First-principles data

lithium aluminum hydride (Li3AlH6) [Pnn2] by r2SCAN meta-GGA => E_f -0.33 eV/atom; vs expt.: Li3AlH6 (R-3): formation enthalpy = -311 kJ/mol, or -0.3223 eV/atom (most negative of the experimental literature values in a review)
mercury gold tantalum fluoride (Hg2AuTaF6) [P-31m] by r2SCAN+rVV10 => E_f -2.38 eV/atom
inverse trirutile Mn2TeO6 [P4_2/mnm] by r2SCAN+rVV10 => E_f -1.72 eV/atom
LiSbS2 [P21/m] by r2SCAN+rVV10 => E_f -0.74 eV/atom
rock-salt HfN [Fm-3m] by AM05 => E_f -2.06 eV/atom; vs expt.: formation enthalpy = -88.2 kcal/mol, or -1.91 eV/atom (B1, 298 K)
barium silver tin selenide (BaAg2SnSe4) [I-42m] by r2SCAN meta-GGA => E_f -0.86 eV/atom
Sb2Se2S [P2_1/m] by r2SCAN meta-GGA => E_f -0.27 eV/atom
Cu2Tl2GeS4 [Pccm] by HSE06+D3 => E_f -0.39 eV/atom
TaOI2 [C2/m] by r2SCAN+D4 => E_f -1.48 eV/atom
Cu2AsO4F [C2/c] by r2SCAN meta-GGA => E_f -1.20 eV/atom
sodium zinc arsenide (NaZnAs) [P4/nmm] by PBE+SOC (remark: doubtful: it includes the strain energy of another functional's geometry) => E_f -0.43 eV/atom
BeAl2S4 [I-4] by r2SCAN meta-GGA => E_f -1.24 eV/atom